Calculated properties

NbSn2 (Fddd) by DFT (r2SCAN) -> G 49.2 GPa, Young's modulus 127 GPa, Poisson's ratio (μ) 0.30, mass per unit volume 8.12 g cm⁻³, bulk modulus 104 GPa, AU 0.21; vs experimental value: density = 8.08 g/cm³
Tc4FeGe3 (No. 162) by DFT (r2SCAN) -> G 92 GPa, Young's modulus 241 GPa
YCu (No. 221) by DFT (r2SCAN) -> G 37.3 GPa, Young's modulus 96.0 GPa, Poisson's ratio (μ) 0.29, mass per unit volume 6.10 g cm⁻³, bulk modulus 75.1 GPa, AU 0.01; vs experimental value: Poisson's ratio = 0.3 (from measured elastic constants), bulk modulus = 70.1 GPa (single crystal, from measured single-crystal elastic constants)
Zr4CrZn3 (No. 123) by DFT (r2SCAN) -> G 47.8 GPa, Young's modulus 125 GPa, Poisson's ratio (μ) 0.31, mass per unit volume 6.94 g cm⁻³, bulk modulus 107 GPa, AU 1.2
La6Ni23 (No. 225) by DFT (r2SCAN) -> G 19 GPa, Young's modulus 54 GPa
Y2Sb2O (No. 12) by r2SCAN+rVV10 -> G 33.8 GPa, Young's modulus 85.9 GPa, Poisson's ratio (μ) 0.27, mass per unit volume 5.93 g cm⁻³, bulk modulus 58.6 GPa, AU 1.0
sodium hexafluoroplatinate (Na2PtF6) (No. 150) by DFT (r2SCAN) -> G 12.1 GPa, Young's modulus 32.5 GPa, Poisson's ratio (μ) 0.34, mass per unit volume 4.62 g cm⁻³, bulk modulus 33.4 GPa, AU 0.89
Ruddlesden–Popper bilayer strontium ruthenate (No. 68) by DFT (r2SCAN) -> G 60 GPa
Ti3NiIr2Al3 (No. 189) by DFT (r2SCAN) -> G 94.9 GPa, Young's modulus 243 GPa, Poisson's ratio (μ) 0.28, mass per unit volume 8.38 g cm⁻³, bulk modulus 184 GPa, AU 0.08
chalcopyrite MgSnSb2 by DFT (r2SCAN) -> G 19 GPa, Young's modulus 48 GPa
Ba6HfO8 (No. 225) by DFT (r2SCAN) -> G 41.7 GPa, Young's modulus 107 GPa, Poisson's ratio (μ) 0.28, mass per unit volume 6.03 g cm⁻³, bulk modulus 80.5 GPa, AU 0.00
NaDySe2 (No. 166) by r2SCAN+rVV10 -> G 30 GPa, Young's modulus 74 GPa
Ga2VBr8 (No. 12) by r2SCAN+U+rVV10 -> G 6.1 GPa, Young's modulus 15.7 GPa, Poisson's ratio (μ) 0.28, mass per unit volume 4.15 g cm⁻³, bulk modulus 10.6 GPa, AU 3.8
La2ZrO5 (Pnma) by DFT (PBEsol) -> G 53 GPa, Young's modulus 138 GPa
ZnH4C4O4 (C2) by DFT (r2SCAN) -> G 10.7 GPa, Young's modulus 27.7 GPa, Poisson's ratio (μ) 0.29, mass per unit volume 2.21 g cm⁻³, bulk modulus 16.6 GPa, AU 7.2
Y3Ge3Si2 (No. 43) by DFT (r2SCAN) -> G 57 GPa, Young's modulus 140 GPa
Mn3In2F8 (C2/m) by r2SCAN+U+rVV10 -> G 6.8 GPa, Young's modulus 18.4 GPa, Poisson's ratio (μ) 0.35, mass per unit volume 3.91 g cm⁻³, bulk modulus 16.7 GPa, AU 5.4
Cs2CrCl4 (I4/mmm) by r2SCAN+U+rVV10 -> G 7.0 GPa, Young's modulus 19.0 GPa, Poisson's ratio (μ) 0.36, mass per unit volume 3.54 g cm⁻³, bulk modulus 22.7 GPa, AU 5.7
Ac3Pd4H12 (No. 229) by DFT (r2SCAN) -> G 28 GPa, Young's modulus 76 GPa
Ag2InGaTe4 (I-4) by DFT (r2SCAN) -> G 16 GPa, Young's modulus 42 GPa
TiMnPd2 (No. 139) by DFT (r2SCAN) -> G 66.5 GPa, Young's modulus 175 GPa, Poisson's ratio (μ) 0.31, mass per unit volume 8.72 g cm⁻³, bulk modulus 154 GPa, AU 1.0
UGeO4 (No. 141) by r2SCAN+U -> G 60 GPa, Young's modulus 162 GPa
BaRuGe (P4/nmm) by DFT (r2SCAN) -> G 17 GPa, Young's modulus 39 GPa
CuMnVS4 (No. 74) by DFT (r2SCAN) -> G 40.5 GPa, Young's modulus 106 GPa, Poisson's ratio (μ) 0.31, mass per unit volume 4.12 g cm⁻³, bulk modulus 92.9 GPa, AU 0.14